Task: estimate the r2SCAN meta-GGA result for ordered Ni2Ge0.5Si0.5 (space group No. 31).
Answer: formation energy per atom -0.39 eV per atom

Q: What does r2SCAN meta-GGA give for ZnNiCsP4 (space group No. 119)?
A: The theoretical VBM–CBM gap is 0.00 eV.

Task: estimate the r2SCAN meta-GGA result for TlNa2 (space group No. 63).
Answer: formation energy per atom -0.13 eV per atom

Task: estimate the PBE+U result for Mn2CaTeCl4 (space group No. 164).
Answer: density 2.96 g/cc

Q: What does r2SCANh give for LiCsS (space group No. 194)?
A: The theoretical smallest valence-to-conduction band separation at the same k-point is 3.33 eV, the density is 3.44 g/cc and the E_compound − E_competing phases is 61 meV atom⁻¹.

Task: estimate the r2SCAN meta-GGA result for half-Heusler SnGaLi.
Answer: density 4.98 g/cc, E_compound − E_competing phases 63 meV atom⁻¹, cohesive energy (E_coh) 2.81 eV per atom and total density of states (TDOS) at EF 0.03 per eV per atom

Task: estimate the G0W0 from r2SCAN (with r2SCAN's spin-orbit coupling added) result for MgCsSb (space group No. 129).
Answer: theoretical spin-orbit-corrected G0W0 minimum direct gap 1.72 eV and theoretical minimum direct gap minus fundamental gap from G0W0 with spin-orbit coupling 0.09 eV

Q: What does r2SCAN with independent particles and HSE06's gap, where absorption reaches 1 per μm give for WSnO4 (space group No. 15) (remark: by direct transitions alone, 0.07 eV above the indirect gap)?
A: The photon energy at which the absorption coefficient reaches 1 μm⁻¹ is 3.49 eV.

Task: estimate the r2SCAN meta-GGA result for ordered Hf0.25Zr0.75O2 (space group No. 121) (at 6 GPa) (remark: doubtful).
Answer: hole effective mass mh* harmonically averaged over directions 1.239 m_e

Q: What does r2SCAN meta-GGA give for SnAuCe (space group No. 216)?
A: The atomic volume is 27.4 Å³ per atom.
In experiments on SnAuCe (P63mc), the volume is 24.89 Å³/atom (diffraction).

Task: estimate the r2SCAN meta-GGA result for IrTiSi (space group No. 189).
Answer: density 10.29 g/cc, E_compound − E_competing phases 28 meV atom⁻¹, cohesive energy (E_coh) 6.53 eV per atom and total density of states (TDOS) at EF 0.63 per eV per atom

Q: What does rev-vdW-DF2 give for AuHg2TlO4 (space group No. 87)?
A: The atomic volume is 18.5 Å³ per atom.

Task: estimate the r2SCAN meta-GGA result for Ca2Ba2As (space group No. 12).
Answer: density 3.07 g/cc, cohesive energy (E_coh) 2.88 eV per atom and total density of states (TDOS) at EF 0.25 per eV per atom

Q: What does r2SCAN meta-GGA give for SnAlBa3F5 (space group No. 166)?
A: The density is 4.87 g/cc and the cohesive energy (E_coh) is 4.94 eV per atom.

Q: What does r2SCAN meta-GGA give for RbScS2O8 (space group No. 148)?
A: The magnetic moment is 0.00 μB/atom.

Task: estimate the MACE-MPA-0 (machine-learned potential) result for ordered Hf0.5Zr0.5Ge0.5Si0.5 (space group No. 123) (remark: without LO-TO splitting).
Answer: highest optical phonon frequency at Γ 304 cm-1

Task: estimate the r2SCAN+rVV10 result for BiTl (space group No. 123).
Answer: atomic volume 30.9 Å³ per atom

Q: What does GGA-PBEsol give for Hg4Ca3Po (space group No. 166)?
A: The density is 8.63 g/cc and the total density of states (TDOS) at EF is 0.35 per eV per atom.

Q: What does r2SCAN+rVV10 give for Ba3SiO5 (space group No. 140)?
A: The formation energy per atom is -3.23 eV per atom.

Q: What does r2SCAN meta-GGA give for Cs2HfW(CN)6 (space group Fm-3m)?
A: The magnetic moment is 0.00 μB/atom.

Task: estimate the GGA-PBEsol result for ordered In0.5Al0.5P (space group No. 115) (uniaxial [110] strain of -1.6%).
Answer: incompressibility 78 GPa

Task: estimate the GGA-PBEsol result for LiBePS4 (space group I-4).
Answer: density 2.225 g/cc, mean NN distance 2.115 angstrom, lattice parameter along the a axis 5.574 angstrom, c lattice constant 8.414 angstrom and average of the 4 shortest interatomic distances from the Be site 2.097 angstrom

Task: estimate the r2SCAN+rVV10 result for BeTl2SiTe4 (space group No. 121).
Answer: density 6.79 g/cc, E_compound − E_competing phases 10 meV atom⁻¹ and cohesive energy (E_coh) 3.23 eV per atom

Q: What does HSE06 hybrid DFT give for W3Se4S2 (space group No. 187)?
A: The theoretical smallest valence-to-conduction band separation at the same k-point is 1.19 eV.

Q: What does GGA-PBEsol give for Tl2Cu3InTe4 (space group P42/mcm)?
A: The magnetic moment is 0.00 μB/atom.

Task: estimate the GGA-PBEsol result for IrRuSi2 (space group No. 123).
Answer: lowest Γ-point phonon frequency excluding acoustic modes (imaginary reported as negative) 100.5 cm-1

Q: What does HSE06+D3 give for NbSeBr (space group No. 160)?
A: The theoretical smallest valence-to-conduction band separation at the same k-point is 1.89 eV and the density is 6.74 g/cc.

Task: estimate the r2SCAN meta-GGA result for NbHfC2 (space group No. 123).
Answer: density of states within about 0.2 eV of the Fermi energy 0.282 states/eV per atom, average band velocity magnitude at EF 7.516 10⁵ m/s, polycrystalline shear modulus in the Voigt-Reuss-Hill approximation 210.4 GPa, isotropic Young's modulus in the Voigt–Reuss–Hill (VRH) scheme 504.2 GPa, elastic modulus C11 545.2 GPa and elastic modulus C12 166.6 GPa

Q: What does PET-MAD-S 1.6+D3(BJ) (machine-learned potential) give for TiSiC2 (space group No. 160)?
A: The lowest Γ-point phonon frequency excluding acoustic modes (imaginary reported as negative) is 197.6 cm-1, the lattice thermal conductivity (κxx + κyy + κzz)/3 at 300 K is 156.3 W/m·K, the phonon thermal conductivity perpendicular to the c-axis at 300 K is 175.3 W/m·K, the c-axis lattice thermal conductivity at 300 K is 118.4 W/m·K and the lattice thermal conductivity (κxx + κyy + κzz)/3 at 300 K with one isotope per element is 179.1 W/m·K.

Task: estimate the r2SCAN+rVV10 result for HgAs2O6 (space group No. 162).
Answer: density 7.25 g/cc, E_compound − E_competing phases -71 meV atom⁻¹ and cohesive energy (E_coh) 3.87 eV per atom

Q: What does r2SCAN+D4 give for TaTe4I (space group P-1)?
A: The magnetic moment is 0.00 μB/atom.

Q: What does r2SCAN meta-GGA give for weberite-type TaHo3O7?
A: The electronic contribution to the dielectric constant is 4.21, the lowest Γ-point optical vibrational wavenumber is 71 cm-1, the maximum phonon frequency ω_max at Γ (with NAC) is 900 cm-1 and the average polar-mode frequency ⟨ω⟩ is 198 cm-1.